DFT results

We ran r²SCAN with HSE06 band edges on interstitial H in TiSnO4 in Cm, No. 8 (remark: further charges may be stable) and found that its zero phonon line (hole capture at charge 0) is 3.17 eV, its relaxation energy (hole capture at charge 0) is 0.77 eV, its mean phonon energy (hole capture at charge 0) is 78 meV, its lower bound on the Huang Rhys factor (hole capture at charge 0) is 9.8, its classical barrier to nonradiative capture (hole capture at charge 0) is 1.88 eV and its emission peak if radiative (hole capture at charge 0) is 2.41 eV. When orthorhombic Ca2Ge is calculated with HSE06 + spin-orbit coupling, the undoped Seebeck coefficient with scattering by density of states (600 K) is -341 μV/K and the undoped Seebeck coefficient with scattering by density of states (900 K) is -203 μV/K. We ran r2SCAN on Ca2YW2O8(AsO4) in I4_1/a, No. 88 and found that its specific heat at 300 K is 0.420 J/(g K). We ran r2SCAN on Mg3Ag2Ga4 in C2/m and found that its elastic constant (C44) is 23.0 GPa, its elastic constant (C55) is 33.9 GPa, its elastic constant (C66) is 31.2 GPa, its elastic constant (C15) is -17.8 GPa, its elastic constant (C25) is -14.4 GPa and its elastic constant (C35) is -3.0 GPa. We ran r2SCAN on ordered Hf0.9375Zr0.0625 in P-6m2, No. 187 and found that its volume is 22.4 Å³ per atom. When Ge substituting for Al in CuAlCl4 in I-4, No. 82 (1 in 5) is calculated with r²SCAN0, the calculated widest gap near the Fermi level is 2.464 eV, the calculated gap between filled and empty levels is 2.157 eV, the net spin moment of the cell is 1 μB and the largest spin moment on one atom is 0.230 μB. In experiments on undoped CuAlCl4 (P-42c), the optical gap is 4.3 eV (powder, diffuse reflectance edge). When AlB12H12 in P-1, No. 2 is calculated with r²SCAN+rVV10 shifted to the HSE06 gap, the refractive index at 589 nm (nearly perpendicular to the ac plane) is 2.00, the refractive index at 589 nm (nearly perpendicular to the ab plane) is 2.12 and the refractive index at 589 nm (at 4° from a) is 2.38. When the (100) surface of CaCo2B2N in I4/mmm (5.1 Å film) is calculated with HSE12s, the calculated band gap is 0.00 eV. When RaFe2Se4 in I4/m, No. 87 is calculated with r2SCAN, the mean spins with what they induce (Fe) is 3.94 μB. When ErPdAl in Pnma is calculated with r2SCAN, the colour CIELAB (L*) is 81, the colour CIELAB (a*) is -1, the colour CIELAB (b*) is 3 and the colour CIELAB (C*) is 3. We ran r2SCAN on V6FeGa in Amm2, No. 38 and found that its Curie Weiss temperature is -1340 K. We ran Boltzmann equation in r²SCAN on MgGa2GeN4 in I-42m and found that its share of the lattice thermal conductivity that is tunnelling between modes at 300 K by the Boltzmann equation in r2SCAN is 0.14 %, its ratio of the best direction's lattice thermal conductivity to the worst's at 300 K by the Boltzmann equation in r2SCAN is 1.00, its lattice thermal conductivity in r2SCAN at 300 K in the worst direction is 89.0 W/(m K), its mean width of the phonons, as a share of their frequency, at 300 K by the Boltzmann equation in r2SCAN is 0.41 % and its mean lattice thermal conductivity at 300 K by the Boltzmann equation in r2SCAN is 89.22 W/(m K).